Computed values

hexagonal FrNdPo2 (space group P63/mmc, hexagonal) | r2SCAN+rVV10 | bulk modulus B_0 26 GPa
beta-silicon nitride, Ti(Si)–Si(N) pair | DFT-HSE06 (remark: some electrons of Si_N–Ti_Si(-4) may be the host's own; Si_N–Ti_Si(-4) may not be converged) | defect magnetic moment μ in the q = -4 state 1 μ_B
cubic TiNiCuAl (space group F-43m, cubic), +1% biaxial strain in the (001) plane, other dimensions held | DFT-r2SCAN | lowest optical-branch frequency at the BZ center (negative for an imaginary mode) 125.2 cm⁻¹
bilayer MnBi2Te4 | r2SCAN+rVV10 (remark: this method failed a lab check: work of separation) | work of adhesion (W_ad) 0.303 J/m²
trigonal La6NiGe2S14 (space group P3, trigonal), at 600 K | DFT-r2SCAN | upper cut-off frequency enclosing 50% of the integrated spectral thermal conductivity κ(ω) for 100 nm grains 37 cm⁻¹ | upper cut-off frequency enclosing 90% of the integrated spectral thermal conductivity κ(ω) for 100 nm grains 73 cm⁻¹
K3Ag3HgBr8 (space group R-3m) | r2SCAN+rVV10 | ΔH_f -1.0 eV atom⁻¹
BaS3 (space group Aea2), +2.4% uniaxial strain along [010] | DFT-PBEsol | cell volume per atom 27 Å3/atom; vs measured: unstrained BaS3 (P21212): volume 24.16 Å³/atom (diffraction)
monoclinic NiAuBi4 (space group C2/c, monoclinic) | r2SCAN+rVV10 | mean atoms-in-molecules (AIM) basin volume for Ni 14.3 Å³ | mean atoms-in-molecules (AIM) basin volume for Au 25.8 Å³ | mean atoms-in-molecules (AIM) basin volume for Bi 27.9 Å³
tetragonal SrTe3O8 (space group P42/m, tetragonal), point defect As(Te) | r2SCAN, against HSE06's band edges | position of the defect's donor level below E_CBM 2.48 eV | E_A − E_V 1.24 eV | trap depth of the deepest defect level, relative to the nearest band edge 1.24 eV
trigonal ordered Hg0.5Cd0.5Te (space group P3m1, trigonal), n-type conduction | r2SCAN with spin–orbit coupling (remark: The undoped crystal's own electrons and holes change the coefficient by 10 μV/K or more up to 10¹⁸ per cm³ at 600 K and up to 10¹⁹ at 900 K, and the second set's often at heavier doping and lower temperature too. Those values hang on the gap, and on giving electrons and holes the same relaxation time. r2SCAN usually makes a gap too narrow. HSE06 gives these bands a gap of 0.34 eV) | absolute Seebeck coefficient S(T = 300 K) at doping level N = 1e+18 cm⁻³ -87 μV/K | absolute Seebeck coefficient S(T = 300 K) at doping level N = 1e+19 cm⁻³ -40 μV/K
orthorhombic Mn5Co6Ga (space group Cmmm, orthorhombic), (100) surface plane, Mn5Co6Ga termination above Mn5Co6Ga | DFT-r2SCAN | surface energy 2.3 J/m²
Sc2NiIr (space group P4/mmm) | DFT-r2SCAN | ρλ along the worst axis 14.4 ×10⁻¹⁶ Ω m²